Calculated properties

Ti2BiAs (P63/mmc)
functional: DFT-r2SCAN
interband imaginary permittivity ε″ at 3 eV: 17
interband imaginary permittivity ε″ at 5 eV: 9.6

ZrNiAuAl (P-6m2)
functional: DFT-r2SCAN
number of 3p electrons per aluminum atom in filled states: 2.6
mean energy of the filled aluminum 3p states measured from the Fermi level: -3.37 eV

Cs2KU2Si4O14 (P2/m)
functional: r2SCAN+U shifted to the HSE06 gap
refractive index in the long-wavelength limit: 1.70
optical permittivity ε_opt: 2.89
refractive index at 589 nm: 1.72
long-wavelength Δn: 0.089
optical birefringence at 589 nm: 0.103
Abbe number: 36

orthorhombic Rh2SrZn3 (Cmcm, #63)
functional: DFT-r2SCAN
bare conduction-electron plasma energy Ep: 3.22 eV
smallest principal Drude plasma energy ħω_p: 2.75 eV
energy of the lowest plasmon mode: 12.11 eV
−ε1/ε2 at 633 nm: 0.28
αs (opaque sample): 42 %
VLT (10 nm film): 33 %

TaVGeC (P-3m1)
functional: the Boltzmann equation for a metal (r2SCAN, scaled by Ziman's formula, with PBEsol's spin-orbit correction)
electrical resistivity due to phonon scattering at 77 K in the Ziman approximation, using r2SCAN with any correction for spin-orbit interaction: 3.11 μΩ·cm

NaCl-type sodium bromide, on the r2SCAN+rVV10 structure
functional: PBE0
calculated smallest valence-to-conduction band separation at the same k-point: 6.19 eV
expt.: band gap = 7.5 eV (NaCl structure)

triclinic Ag2GeS3SeSr (P1, #1), conduction electrons
functional: HSE06+SOC
Seebeck coefficient at room temperature and a carrier concentration of 1e+18 cm⁻³: -320 μV K⁻¹
Seebeck coefficient at room temperature and a carrier concentration of 1e+19 cm⁻³: -141 μV K⁻¹
Seebeck coefficient at room temperature and a carrier concentration of 1e+20 cm⁻³: -57 μV K⁻¹

K2TiF5 (Pnma)
functional: r2SCAN+U
G: 19.7 GPa
Young's modulus E: 50.7 GPa
Poisson's ratio: 0.29
calculated density: 3.02 g/cc
bulk modulus under hydrostatic loading: 39.3 GPa
universal anisotropic index: 0.53

hexagonal SeSnTeZn (P6_3mc, #186), 2D sheet, 1 layer
functional: r2SCAN-L
remark: doubtful: it includes the strain energy of another functional's geometry
E_form: -0.38 eV atom⁻¹

alpha-dicobalt silicide, on the r2SCAN structure
functional: RPA
remark: from ferromagnetic hcp Co
E_form: -0.29 eV atom⁻¹
expt.: formation enthalpy = -123 kJ/mol, or -0.4249 eV/atom (powder, 298 K, Knudsen effusion mass spectrometry)

monoclinic Cl12Ge5Mn (C2/m, #12)
functional: r2SCAN+U+rVV10
local magnetic moment on Mn: 4.50 Bohr magnetons

BiCuS2(001) (Pnma)/tin selenide (010) (Cmcm)
functional: r2SCAN+rVV10
work of separation W_sep: 0.40 J m-2
shortest nearest-neighbour distance across the interface: 2.58 Å
interface dipole (ID): 0.50 eV

tetragonal AsGa4NP2 (I-42m, #121)
functional: DFT (LDA)
volume per atom: 17.7 Å³ per atom

monoclinic lead fluoride sulfate (C2/c, #15), point defect Cl_O, site 8f at 0.09 0.36 0.29, in the growth that favours it most
functional: r2SCAN with HSE06 band edges
remark: further charges may be stable
defect formation energy at mid-gap: 1.83 eV

GdSbAt6 (C2)
functional: r2SCAN+rVV10
E_form: -0.76 eV atom⁻¹

tetragonal BNb4Ni (P4/mcc, #124)
functional: DFT-r2SCAN
real part of the dielectric function at 633 nm: -2.6
imaginary part of the dielectric function at 633 nm: 28

monoclinic Ca2IrO6Sn (P2_1/c, #14)
functional: DFT-r2SCAN
remark: without LO-TO splitting
highest phonon wavenumber at q = 0 (without LO–TO splitting): 711 cm⁻¹

orthorhombic S4Se4TaW3 (Pmm2, #25)
functional: LAK
average DOS within approximately ±0.4 eV of the Fermi level: 0.260 states/eV per atom

trigonal O6PbRuTe (P312, #149)
functional: DFT-r2SCAN
net magnetization: 0.00 μ_B/atom

tetragonal barium selenate (I4_1/a, #88)
functional: DFT-r2SCAN
zz component of the O electric-field-gradient tensor in its principal axis system: 17.3 ×10²¹ V/m²
asymmetry parameter of the electric field gradient at O: 0.06
O quadrupolar coupling magnitude: 10.7 MHz
highest NQR transition frequency for O: 3.20 MHz

KMn5Br12 (C2/m)
functional: r2SCAN+U+rVV10
number of 3p electrons per potassium atom in filled states: 6.0
mean energy of the filled potassium 3p states measured from the Fermi level: -12.31 eV
number of 3d electrons per manganese atom in filled states: 5.2
mean energy of the filled manganese 3d states measured from the Fermi level: -3.61 eV
number of 4p electrons per bromine atom in filled states: 5.5
mean energy of the filled bromine 4p states measured from the Fermi level: -2.29 eV

orthorhombic LaPTe (Pnma, #62)
functional: r2SCAN+rVV10
zz component of the P electric-field-gradient tensor in its principal axis system: -12.6 ×10²¹ V/m²
asymmetry parameter of the electric field gradient at P: 0.61

gadolinium oxide (110) (Ia-3)/Cu3VS4(110) (P-43m)
functional: r2SCAN+rVV10 with HSE06 band edges
remark: 4f levels left out
VBO (Gd2O3 relative to Cu3VS4): -1.83 eV
CBO (Gd2O3 relative to Cu3VS4): 1.56 eV

hexagonal Co3Ni (P6_3/mmc, #194)
functional: phonons alone in PBEsol, with the spins held in order, at 300 K
ρph(300 K): 2.22 μΩ·cm
electron mean free path due to electron-phonon scattering at room temperature: 65.3 nm

orthorhombic FeNb3Ru2Ti6 (Cmmm, #65)
functional: HSE12s
calculated electronic band gap: 0.00 eV

orthorhombic BaIrZn3 (Imma, #74)
functional: DFT-r2SCAN
net magnetization: 0.00 μ_B/atom

Sc2ZrIr (Cmcm)
functional: DFT-r2SCAN
minimum zirconium–iridium bond distance d_min: 2.68 Å
minimum scandium–iridium bond distance d_min: 2.71 Å

rhombohedral IrLa8Pt3Te4 (R-3m, #166)
functional: r2SCAN+rVV10
interband imaginary permittivity ε″ at 0.5 eV: 33
interband imaginary permittivity ε″ at 0.75 eV: 17
interband imaginary permittivity ε″ at 1 eV: 15
interband imaginary permittivity ε″ at 1.25 eV: 11
interband imaginary permittivity ε″ at 1.5 eV: 8.4
interband imaginary permittivity ε″ at 2 eV: 3.4

YAl3N4 (Cm)
functional: DFT-r2SCAN
electron Fröhlich coupling constant: 0.675
conduction-band polaron binding energy: 63 meV
electron-polaron mass m_pol: 0.33 m_0
dimensionless Fröhlich hole–phonon coupling constant: 2.59
hole polaron binding energy: 250 meV
average ħω_LO: 93 meV

Sr4ZrTi3O12 (Pmmm), holes
functional: HSE06+SOC
Seebeck coefficient at 600 K and a carrier concentration of 1e+18 cm⁻³: 788 μV K⁻¹
Seebeck coefficient at 600 K and a carrier concentration of 1e+19 cm⁻³: 590 μV K⁻¹
Seebeck coefficient at 600 K and a carrier concentration of 1e+20 cm⁻³: 392 μV K⁻¹
Seebeck coefficient at 600 K and a carrier concentration of 1e+21 cm⁻³: 199 μV K⁻¹

cubic Ge4Ni3Zn4 (P-43m, #215)
functional: DFT-r2SCAN
G: 33.9 GPa
Young's modulus E: 92.1 GPa

trigonal In2Mg2Se5 (P-3m1, #164), point defect v_In
functional: r2SCAN+rVV10 with HSE06 band edges
remark: further charges may be stable
0–0 transition energy for hole capture starting from charge state 0: 0.97 eV
Franck–Condon relaxation energy on hole trapping by the 0 charge state: 0.61 eV